Computed values

compound & space group & system & method & result & expt. \\
\hline
LaYRu2Si2 & P4mm & - & r²SCAN & n(Ru 4d) per atom summed over filled states 7.5; centre of gravity of the occupied Ru 4d states with respect to the Fermi energy -2.57 eV; n(Si 3p) per atom summed over filled states 2.8; centre of gravity of the occupied Si 3p states with respect to the Fermi energy -3.18 eV & - \\
Cu2Hg2SiSe5 & C2221 & - & r²SCAN+rVV10 & mass density 6.76 g cm⁻³; energy relative to competing phases 14 meV per atom; cohesive energy 3.12 eV/atom; electronic DOS g(E$_F$) 0.00 per eV per atom & - \\
Tl$_2$Sn$_2$S$_3$(100) surface & C2/c & half a plane of S termination above TlSn, from the bulk band edges & r²SCAN+rVV10 & CBM depth below vacuum 4.28 eV & - \\
ordered Mg$_{0.5}$Zn$_{0.5}$Al & Pnma & - & r²SCAN & ω$_p$ 4.65 eV; rms electron group velocity at E$_F$ 6.79 ×10⁵ m/s; product of electrical resistivity ρ and carrier mean free path λ 17.0 ×10⁻¹⁶ Ω m²; minimum plasma frequency 3.80 eV; maximum Drude plasma frequency 5.92 eV; resistivity × MFP along the best axis 11.4 ×10⁻¹⁶ Ω m² & - \\
UHo2Tl2Se6 & C2/m & - & r²SCAN+rVV10 & ΔH$_f$ -1.56 eV/atom & - \\
CsRb$_3$Os$_2$O$_8$ & P$\bar{3}$m1 & - & r²SCAN & size of the spin moment per osmium atom with spin-orbit interaction included 0.65 μB; size of the spin moment per oxygen atom with spin-orbit interaction included 0.17 μB & - \\
Zr$_4$SnC$_2$ & Cmcm & - & r²SCAN & ε$_1$ at 633 nm 7.2; dielectric loss factor ε″ at 633 nm wavelength 14 & - \\
36H-SiC & - & +3% uniaxial strain parallel to [0001] & r²SCAN & atomic volume 10.6 Å³/atom & unstrained SiC (P3m1): volume = 10.33 Å³/atom (diffraction) \\
MgSc2O4 & Fd-3m & (100) surface, ending in half a plane of Mg over Sc2O4, from the bulk band edges & HSE & VBM depth below vacuum 6.86 eV & - \\
Pd$_4$GaSn & Pnma & - & r²SCAN & closest Pd–Ga contact distance 2.50 Å; closest Pd–Sn contact distance 2.60 Å & - \\
CsVCl$_6$ & R$\bar{3}$m & - & HISS & bulk modulus B 7 GPa & - \\
chalcopyrite CdSnP$_2$ & - & - & r²SCAN+rVV10 & atomic volume 25.2 Å³/atom & - \\
In0.3125Ga0.6875As/In0.1875Al0.8125As on In0.125Al0.875As(001) & - & - & HSE06 + spin-orbit coupling & barrier height for electrons going from In$_{0.3125}$Ga$_{0.6875}$As to In$_{0.1875}$Al$_{0.8125}$As 0.613 eV; barrier height for holes going from In$_{0.3125}$Ga$_{0.6875}$As to In$_{0.1875}$Al$_{0.8125}$As 0.500 eV; calculated energy gap of In$_{0.3125}$Ga$_{0.6875}$As 0.839 eV; calculated energy gap of In$_{0.1875}$Al$_{0.8125}$As 1.95 eV & - \\
VF$_4$ & P2$_1$/c & - & r²SCAN+rVV10 & atomic volume 12.1 Å³/atom & volume = 12.83 Å³/atom (diffraction) \\
SrCuRuO6 & C2 & - & r²SCAN & band-gap shift per unit pressure -5.6 meV/GPa; calculated change in band gap per unit volumetric strain 0.46 eV; calculated a$_V$ (lowest direct gap) 0.46 eV; d ln μ/d ln V of the magnetic moment μ 0.01; modulus of hydrostatic compression 82.0 GPa & - \\
Ti$_2$Sn$_3$S$_4$Se$_6$ & Cm & ultrathin sheet, number of layers: 1 & rVV10 & cleavage energy 0.38 J m-2 & - \\